r2SCAN+rVV10 gives rhombohedral InTaF₈ (R-3m) a mean atomic volume of 12.6 Å³ per atom.
CHGNet 0.3.0 (machine-learned potential) gives NaCl-type stannous selenide ((111)-plane biaxial strain: +0.75%) a mean atomic volume of 27.9 Å³ per atom. As measured, unstrained SnSe (Fm-3m) has a volume of 27.27 Å³/atom (diffraction).
r2SCAN gives hexagonal Nd₂Zn₆Ge₃ (P-62m) a B_0 of 86 GPa.
r2SCAN predicts that orthorhombic Zr₂Ir₃Al₉ (Cmcm) has a modulus of elasticity in shear of 110 GPa, a modulus of elasticity of 267 GPa, a Poisson ratio (ν) of 0.22, a ρ_calc of 7.54 g/cm^3, an inverse volume compressibility of 159 GPa and an elastic anisotropy (universal index) of 0.01.
PBEsol predicts that Cd6S2TeSe3 (Cm) has a formation energy from the elements of -0.54 eV/atom.
r2SCAN shifted to the HSE06 gap gives rhombohedral RbRhSeS (R3m) a refractive index at 589 nm (E ⊥ c) of 3.90 and a refractive index for 589 nm light polarised parallel to the c-axis of 3.02.
r2SCAN predicts that Cu3PSe3S (Cm) has a stiffness coefficient c46 of -0.8 GPa.
r2SCAN+rVV10 shifted to the HSE06 gap gives triclinic C₃₄H₂₂F₄ (P-1) a direct absorption onset at α = 1 μm⁻¹ of 2.86 eV, a theoretical blueshift of the absorption onset from the bandgap of 0.12 eV, a direct absorption onset at α = 10 μm⁻¹ of 2.92 eV, a direct optical absorption coefficient α at λ = 589 nm of 0.00 per μm and an ideal solar cell efficiency η (thickness L = 0.5 μm, direct absorption) of 6.0 %.